DFT results

* KV4O10 (Cmcm): vdW-DF-cx magnetic moment 0.00 Bohr magnetons per atom
* NaAs (P212121), neutral As vacancy, site 4a at 0.15 0.17 0.13, As-rich: r2SCAN defect formation energy (no ionic relaxation) 1.56 eV, change in total magnetic moment 1 Bohr magnetons
* Hf3ZrC2N2 (Cmmm): LDA formation enthalpy -1.67 eV atom⁻¹
* C8H10N2 (P2_1/c): HSE06 calculated Eg (direct) 7.64 eV, calculated Eg (with SOC) 7.59 eV
* CdTe (cadmium telluride) (P4_2/mnm): HSE06 calculated VBM–CBM gap 1.69 eV; vs experiment: CdTe (F-43m): band gap 1.44 eV
* AgBO2 (silver metaborate) (I-42d), H-for-O substitution, substitution level 1/16: N12 (remark: doubtful: it includes the strain energy of another functional's geometry) substitution energy E_sub 3.73 eV
* CoPd2Cu (R-3m): r2SCAN Re(ε) at 633 nm -11, ε″(633 nm) 22
* Ba7In3O2 (Cmmm): r2SCAN atomic volume 33.5 Å³ per atom
* AgSbTeO6 (P-31c), (10-12) surface, ending in 2 O over 2 O and SbTe, from the bulk band edges: r2SCAN surface ionization energy 6.80 eV
* ScHfMo3C5 (P6_3mc): r2SCAN magnetic moment 0.00 Bohr magnetons per atom
* Zn3BN3 (P6_3/m): r2SCAN formation enthalpy -0.37 eV atom⁻¹
* DyNbO4 (dysprosium niobate) (C2/c): HSE06 calculated VBM–CBM gap 5.03 eV; vs experiment: band gap 4.9 eV (monoclinic fergusonite, powder, 300 K, diffuse reflectance)
* CaCo3Rh3As4 (P-6m2): r2SCAN N(EF) 0.46 per eV per atom
* rhombohedral lanthanum aluminate (R-3c), Sr–vacancy complex (Sr_La–V_La): HSE06 binding energy Eb (Sr_La^{-1} + V_La^{-2} -> (Sr_La-V_La)^{-3}, energy cost of separating the pair) -0.20 eV, binding energy Eb (Sr_La^{-1} + V_La^{-3} -> (Sr_La-V_La)^{-4}, energy cost of separating the pair) -0.37 eV
* orthorhombic FeAl6(100)/orthorhombic LiB3O5(100) interface: r2SCAN+rVV10 with HSE06 band edges (remark: this method failed a lab check: a barrier's change between two metals on one substrate) φBn 1.90 eV, φBp 6.52 eV
* MgSO4·5H2O (P-1): r2SCAN+rVV10 principal EFG component Vzz at the S site 0.77 ×10²¹ V/m², EFG asymmetry parameter η at the S site 0.79, absolute value of eQV_zz/h at the sulfur nucleus 1.30 MHz, S NQR frequency ν_NQR (highest line) 0.713 MHz
* BaMg2Ag4Zn (R-3m): r2SCAN unscreened Drude plasma frequency ħω_p 5.17 eV, smallest eigenvalue of the unscreened plasma frequency tensor 3.77 eV, lowest bulk plasmon energy 7.79 eV, −ε1/ε2 at 633 nm 1.3, solar energy absorption of an opaque layer 25 %, fraction of daylight transmitted by a 10-nm-thick film 33 %
* GaAlNSb (Cc), C-for-N substitution, substitution level 1/8: HSE06 substitution energy E_sub 2.34 eV
* Y3Ag2Zn7 (R-3m): r2SCAN principal EFG component Vzz at the Ag site -3.73 ×10²¹ V/m², EFG asymmetry parameter η at the Ag site 0.00
* LiAg2BrCl2 (Cmc2_1): r2SCAN+rVV10 energy separation between the two highest valence bands 0.01 eV
* Y2ThSi4 (Immm): r2SCAN principal EFG component Vzz at the Y site 0.23 ×10²¹ V/m², EFG asymmetry parameter η at the Y site 0.60, principal EFG component Vzz at the Th site 9.72 ×10²¹ V/m², EFG asymmetry parameter η at the Th site 0.95, absolute value of eQV_zz/h at the thorium nucleus 731 MHz, Th NQR frequency ν_NQR (highest line) 195 MHz
* Zn2MoO4(TeO3) (P2_1), Te-on-Mo antisite: r2SCAN with HSE06 band edges (remark: further charges may be stable) charge-state transition level (0/-2) referenced to the VBM 3.02 eV, charge-state transition level (0/-2) under the CBM 1.77 eV
* CrPt5P (P4/mmm): r2SCAN formation enthalpy -0.42 eV atom⁻¹
* MgIr6Ga5 (Cmmm): r2SCAN shear modulus μ 103 GPa, modulus of elasticity 270 GPa, negative ratio of transverse to axial strain 0.31, mass per unit volume 15.2 g/cc, modulus of hydrostatic compression 234 GPa, universal elastic anisotropy (AU) 0.00
* Sc2VFe5B2 (P4/mbm): r2SCAN Sc 3d PDOS per atom integrated over occupied states 2.0, occupied Sc 3d band centre relative to EF -2.30 eV, V 3d PDOS per atom integrated over occupied states 3.9, occupied V 3d band centre relative to EF -2.20 eV, Fe 3d PDOS per atom integrated over occupied states 6.8, occupied Fe 3d band centre relative to EF -2.63 eV
* Sr2CeTaO6 (C2/m): r2SCAN+U mass per unit volume 6.56 g/cc, energy relative to competing phases 14 meV atom⁻¹
* rock-salt scandium nitride: r2SCAN frequency of the strongest IR mode 297 cm⁻¹, IR intensity of the most intense mode 4723 km/mol, sum of IR intensities 4723 km/mol, wavenumber of the highest-lying longitudinal polar phonon 655 cm⁻¹; vs experiment: ScN (Fm-3m): zone-centre LO phonon 677 cm⁻¹ (film)
* HgNO3 (P21): r2SCAN+rVV10 mean Bader atomic volume of mercury 24.7 Å³, mean Bader atomic volume of nitrogen 5.7 Å³, mean Bader atomic volume of oxygen 14.1 Å³
* rhombohedral BaGeF6(01-12)/orthorhombic P2O5(100) junction: r2SCAN+rVV10 with HSE06 band edges VBO (BaGeF6 − P2O5) 0.22 eV, CBO (BaGeF6 − P2O5) 1.17 eV
* AgCd2IO6 (R3): r2SCAN + spin-orbit coupling SOC-induced valence-band spin splitting 56 meV, conduction-band spin splitting 0.00 meV
* antiperovskite Na3OCl(100)/cubic CdTe(110) junction: r2SCAN+rVV10 with HSE06 band edges VBO (Na3OCl − CdTe) -1.25 eV, CBO (Na3OCl − CdTe) 1.12 eV
* Sr2FeOsO6 (Fm-3m): r2SCAN+U distance to the convex hull 8 meV atom⁻¹, mass per unit volume 7.02 g/cc, formation energy per atom including spin-orbit coupling -2.298 eV atom⁻¹